LDA predicts that W2Al3 in I4/mmm (on the lattice of Ru2Al3) has a DOS near EF (about ±0.2 eV) of 0.724 states/eV per atom.

HSE06 gives hexagonal boron nitride in P63mc a calculated minimum direct energy gap of 9.12 eV. When BN (hexagonal (layered), P63/mmc) is measured, the smallest direct gap is 6.42 eV (film, 300 K, photocurrent excitation spectroscopy).

r2SCAN gives trigonal U2CN2 in P-3m1 a mass per unit volume of 12.32 g/cm3, an energy relative to competing phases of 97 meV per atom, a cohesive energy (E_coh) of 6.74 eV per atom and a DOS(EF) of 1.08 per eV per atom.

LDA gives beta-H2CdO2 a directionally averaged hole effective mass (harmonic mean) of 1.037 m₀.